Cs2 Mn2 Se4 Zn1 [P42/nnm, No. 134] by a study of an altermagnet's splitting in HSE06 (with r2SCAN+rVV10's k-mesh correction) => mean altermagnetic splitting in HSE06 0.069 eV
hcp cadmium metal, under +3% shear between [0001] and [11-20] by PBEsol => lowest optical phonon at the zone centre (negative if imaginary) 38.24 cm⁻¹, electron-phonon coupling constant λ 0.485, electrons' mean free path at 300 K 14.73 nm [expt.: unstrained Cd (P63/mmc): electron–phonon coupling constant = 0.4 (recommended thermodynamic lambda)]
rock-salt PbSe [Fm-3m], +4.5% uniaxial strain along [001] by PET-OMat-S (machine-learned potential) => volume 31 Å³ per atom [expt.: unstrained PbSe (Fm-3m): volume = 28.67 Å³/atom (298 K, diffraction)]
Br2 Ca3 Cr2 O4 [I4/mmm, No. 139] by r2SCAN+rVV10 => calculated band gap 2.2 eV